{"formula": "NdTiGe", "sg": "P4/nmm", "xc": "r2SCAN", "μ_Nd (excl. 4f moments) [μ_B]": 0.22, "μ_Ti (excl. 4f moments) [μ_B]": 0.79, "μ_Ge (excl. 4f moments) [μ_B]": -0.06}
{"formula": "tetragonal CaTi2Pt2", "sg": "I4/mmm", "xc": "r2SCAN", "ΔH_f [eV per atom]": -0.89}
{"formula": "tetragonal MgTiPt2", "sg": "P4/mmm", "xc": "r2SCAN", "density of states at the Fermi energy including spin-orbit interaction [per eV per atom]": 0.36, "binding energy per atom relative to free atoms (SOC included) [eV per atom]": 5.11}
{"formula": "Cr23C6-type Co23B6", "xc": "r2SCAN", "unscreened free-carrier plasma energy ħω_p [eV]": 2.90, "plasmonic figure of merit −ε′/ε″ at 633 nm": 0.23, "solar energy absorption of an opaque layer [%]": 34, "luminous transmittance T_lum for a 10 nm thin film [%]": 20, "absorptive part ε_2 of the interband dielectric function averaged from 800 to 2500 nm": 59}
{"formula": "orthorhombic PdPt4", "sg": "Immm", "xc": "r2SCAN", "magnetic moment per atom [μB per atom]": 0.27}
{"formula": "orthorhombic CaHfO3", "xc": "HSE06", "computed min. direct gap [eV]": 6.15, "computed fundamental gap including spin–orbit effects [eV]": 6.09, "mass density [g/cm³]": 6.96, "E_compound − E_competing phases [meV per atom]": -34}
{"formula": "Ru(10-10) [P63/mmc]/SrZrO3(100) [Pm-3m]", "xc": "r²SCAN+rVV10", "shortest interfacial contact distance [Å]": 2.07, "interfacial dipole [eV]": 1.49}
{"formula": "rhombohedral BaSnF6", "sg": "R-3", "xc": "r²SCAN shifted to the HSE06 gap", "RI (long-wavelength limit)": 1.51, "ε_inf": 2.28, "optical constant n at 589 nm": 1.52, "birefringence Δn at long wavelengths": 0.024, "optical birefringence at 589 nm": 0.025, "Abbe value": 92}
{"formula": "trigonal ordered Cd0.625Hg0.375S", "sg": "P3m1", "case": "(0001)-plane biaxial strain: -2%", "xc": "HSE06", "computed bandgap [eV]": 1.21}
{"formula": "cubic Sr2NdRuO6", "sg": "Fm-3m", "xc": "PBEsol", "remark": "doubtful", "mass density [g/cm³]": 6.191, "mean nearest-neighbour distance [Å]": 2.160, "unit cell dimension a [Å]": 8.214, "average of the 12 shortest interatomic distances from the Sr site [Å]": 2.906}
{"formula": "rhombohedral RuRh2Co", "sg": "R-3m", "xc": "PBEsol+DMFT", "largest long-lived d-shell local moment in the paramagnetic state [μ_B]": 0.863, "maximum short-time (τ = 0) d-shell moment [μ_B]": 1.703, "quasiparticle mass enhancement factor m*/m_b": 1.760}
{"formula": "monoclinic Ti2MoAl3", "sg": "P2/m", "xc": "LDA", "density of states within about 0.4 eV of the Fermi energy [states/eV per atom]": 0.638}
{"formula": "marokite-type Mn3O4", "case": "temp. 300 K", "experiment": "Mn3O4 (I41/amd): thermal conductivity = 7.23 W/(m K) (ceramic, 310.9 K, bulk density 4.21 g/cm3)", "xc": "r²SCAN+U", "lattice thermal conductivity (k_L) [W/(m K)]": 4.3, "k_L (no isotope scattering) [W/(m K)]": 4.3, "κ_ph with boundary scattering for 100 nm grains [W/(m K)]": 3.4, "thermal diffusivity of the lattice [mm²/s]": 1.3, "ρc_v [MJ/(m³ K)]": 3.21, "heat-capacity-weighted phonon–phonon linewidth in per cent of frequency": 2.6}
{"formula": "tetragonal LaCo2B2", "sg": "I4/mmm", "case": "at p = 12 GPa", "experiment": "LaCo2B2 (I4/mmm) at ambient pressure: band gap = 0 eV (metallic, no gap)", "xc": "HSE06", "computed bandgap [eV]": 0.00}
{"formula": "triclinic Sm3AuO6", "sg": "P-1", "xc": "HSE06", "remark": "4f levels left out", "computed bandgap [eV]": 3.49}
{"formula": "Np2SnF11", "sg": "Ibam", "xc": "r²SCAN+U", "mean atoms-in-molecules (AIM) basin volume for Np [Å³]": 17.7, "mean atoms-in-molecules (AIM) basin volume for Sn [Å³]": 9.0, "mean atoms-in-molecules (AIM) basin volume for F [Å³]": 14.8}